First-principles data

formula  space group  case  method  calculated band gap E_g [eV]  experiment
Ga3NO3  P63/m  (0001) surface, 6.2 Å film  HSE06@PBE  3.01  -
AlBN₂  R3m, No. 160  -3% equibiaxial strain in (11-20), other strain components zero  GW (G0W0@PBE)  4.57  -
CsAsF6  R-3  -  DFT-r2SCAN  6.78  -
ScLiC  Pnma, No. 62  -  DFT-HSE06  0.91  -
GaCuI₄  P-42c, No. 112  -  DFT-HSE06  1.92  -
Cd₃Tl₂Te₄  P-4m2, No. 115  -  r2SCAN+rVV10  1.06  -
TaCu₂KSe₄  Ama2, No. 40  -  DFT-r2SCAN  1.88  -
PdLiF₃  R3c, No. 161  -  DFT-HSE06  3.96  -
ordered PdI₀.₅Cl₁.₅  P1, No. 1  -  r2SCAN+rVV10  0.39  -
CsAgCl2  R-3m  -  DFT-HSE06  4.03  CsAgCl2 (Cmcm): optical gap = 4.38 eV (powder, indirect, microcrystals grown with NaCl additive (Na/Ag = 0.5), Tauc plot)
TcPb₂LiO₅  I4mm, No. 107  -  DFT-HSE06  2.28  -
InGaO₃  Cm, No. 8  -  DFT-PBE  1.29  InGaO3 (β-Ga2O3 type, C2/m): band gap = 3.3 eV (approximate)
MgCu2Be3  P6/mmm  -  DFT-r2SCAN  0.00  -
CaBa₂B₆O₁₂  R-3, No. 148  -  DFT-HSE06  6.96  optical gap = 6.97 eV (single crystal, UV transmission cutoff)
calcite-type aluminum orthoborate  -  -  GW (G0W0@PBEsol)  8.57  -
cubic magnesium germanide  -  -  DFT-HSE06  0.51  band gap = 0.54 eV (antifluorite, 298 K, indirect)